crystal & space group & method & incompressibility [GPa] & experimental value \\
\hline
rhombohedral BiFeO3 & R3c & PBE & 94 & bulk modulus 100 GPa (powder, synchrotron XRD in a diamond anvil cell at room temperature) \\
ZrAs2O7 & C2/c & r2SCAN & 81 & - \\
SrLaNi2Sn4 & Amm2 & r2SCAN & 73 & - \\
Mg3TeSe2 & P-3m1 & r2SCAN & 60 & - \\
GaAl3P3Bi & R3m & PBEsol & 71 & - \\
NaMg2Si3O8(OH) & P-1 & r2SCAN & 112 & - \\
BaRhF5 & P212121 & r2SCAN & 56 & - \\
Mn2AlB2 & P4/mbm & r2SCAN & 243 & - \\